Computed values

## ScZr2AgN [P4/mmm, #123]
r2SCAN results
Sc 3d partial density of states at the Fermi level per eV per Sc atom: 0.52
Zr 4d partial density of states at the Fermi level per eV per Zr atom: 0.67
Ag 4d partial density of states at the Fermi level per eV per Ag atom: 0.12
N 2p partial density of states at the Fermi level per eV per N atom: 0.039

## Sc3IrGa2Al3 [P-62m]
r2SCAN results
elastic shear modulus: 78.8 GPa
Young's modulus: 191 GPa
Poisson ratio: 0.21
density: 5.75 g/cc
incompressibility K: 110 GPa
universal anisotropy index (5G_V/GR + KV/KR − 6): 0.16

## PbS [Pnma], (111) surface
r2SCAN+rVV10 results
remark: perhaps lowered by a distortion
surface energy γ: 0.35 J/m^2

## 2H-AlN, Be–vacancy complex (BeAl–VAl)
HSE06 results
remark: Be_Al–v_Al(+2) can rearrange into a lower defect; the host may rearrange around Be_Al–v_Al(+2); Be_Al–v_Al can rearrange into a lower defect; shallow levels aren't counted
most positive stable charge state: 2 e

## BaGa2AlGe [Imm2, #44]
r2SCAN results
magnitude of the Al quadrupole coupling constant: 4.29 MHz
frequency of the uppermost Al NQR line: 1.25 MHz
Vzz at the Ge nucleus: -4.42 ×10²¹ V/m²
asymmetry parameter η of the Ge EFG tensor: 0.10
magnitude of the Ge quadrupole coupling constant: 21.0 MHz
frequency of the uppermost Ge NQR line: 3.49 MHz

## Ca2Pt7GaSi3 [I-4m2, #119]
r2SCAN results
free-carrier plasma frequency: 3.26 eV
vF,rms: 5.52 ×10⁵ m/s
electrical resistivity times electron MFP: 26.3 ×10⁻¹⁶ Ω m²
ħω_p,min: 1.62 eV
largest principal value of ωp: 3.82 eV
ρλ product along the best axis: 19.1 ×10⁻¹⁶ Ω m²

## Al2S3 [C2/m, #12]
r2SCAN results
electron DOS mass mde: 2.0 m0
conduction band effective density of states Nc at 300 K: 7.3e+19 cm^-3
energy difference between the first and second conduction bands: 1.51 eV
valence-band hole effective mass: 0.85 m0
hole DOS mass mdh: 3.0 m0
hole effective density of states (Nv) at 300 K: 1.3e+20 cm^-3

## RnF4 [P2_1/c, #14]
r2SCAN+SOC results
magnitude of the valence-band spin splitting: 0.00 meV
valence-band spin-splitting coefficient α: 0.00 eV Å
energy separation of the spin-split conduction bands: 0.00 meV
k-linear conduction-band spin-splitting coefficient: 0.00 eV Å

## RbAlSiO4 [Pna2_1, #33], Ba on the Rb site (BaRb), Δμ at the growth limit of lowest defect ΔHf
r2SCAN with HSE06 band edges results
remark: further charges may be stable
defect formation energy at the valence band maximum (q = +1): -4.14 eV

## CaZn2As2(0001) with an AgYTe2(101) overlayer
r2SCAN+rVV10 results
interfacial work of separation: 0.525 J/m^2
minimum distance across the interface d_min: 2.64 Å
interfacial dipole energy: 0.433 eV

## Cu2ZnSnSe4 [I-42m], -1.6% uniaxial strain along [110]
r2SCAN results
lowest zone-center optical phonon frequency (negative if imaginary): 58.87 cm-1

## amorphous Co67Hf20Nb13
r2SCAN results
remark: a learned potential made the glass; this method failed its lab check
κph at 300 K: 0.59 W/(m K)

## a-Ga2O3, Fe on the Ga site (FeGa), mean value for the sites sampled
r2SCAN results
remark: the same calculation in HSE06 failed its lab check; a learned potential made the glass
trap level Et − Ev (0/+): 0.66 eV
acceptor ionization energy (−/0): 2.76 eV

## α-PbAlO(BO3), (1 0 1) face, terminated by O over B, Pb, 2 O, Pb and O, from the bulk band edges
r2SCAN results
surface electron affinity (EA): 3.39 eV

## KAg2PS4 [I-42m, #121]
r2SCAN results
ΔEf: -0.60 eV per atom

## C18H12N2O2 [P-1, #2]
r2SCAN+rVV10 results
electron occupation of the 2p subshell per nitrogen atom: 3.3
centre of gravity of the occupied N 2p states with respect to the top of the valence band: -3.61 eV

## SnSe [R3m, #160]
HSE06 results
calculated band-gap energy: 0.31 eV
experimental value: SnSe (orthorhombic distorted rocksalt): band gap 0.9 eV

## 3R-AgInO2
r2SCAN results
calculated minimum direct band gap: 1.51 eV
experimental value: smallest direct gap 3.0 eV (3-layer polytype, powder, diffuse reflectance)

## Mg6In2N [P4/mmm, #123]
MACE-MPA-0 (machine-learned potential) results
ΔEf: -0.25 eV per atom

## Rb2ThPuSe4 [P2/m, #10]
r2SCAN+rVV10 results
DOS(EF): 0.33 per eV per atom

## NaYRuH6 [F-43m, #216], native Y interstitial (Y_i), Δμ at the growth limit of lowest defect ΔHf
r2SCAN with HSE06 band edges results
remark: further charges may be stable
E_form (EF at midgap): -0.73 eV

## C5H6CoO4 [P2/c, #13]
r2SCAN+rVV10 results
elastic constant C11: 43.0 GPa
elastic constant C12: 14.3 GPa
elastic constant C13: 18.1 GPa
elastic constant C22: 40.4 GPa
elastic constant C23: 5.9 GPa
elastic constant C33: 28.1 GPa

## P63/mmc AuSn(10-10) on Ibam SiSe2(010), fit 3
r2SCAN+rVV10 results
remark: this method failed a lab check: work of separation
interfacial work of separation: 0.256 J/m^2

## a-Ta20.9Zr9O70.1
r2SCAN+rVV10 results
remark: a learned potential made the glass
specific heat capacity in the harmonic approximation at 500 K: 0.385 J g⁻¹ K⁻¹
specific heat capacity in the harmonic approximation at 600 K: 0.399 J g⁻¹ K⁻¹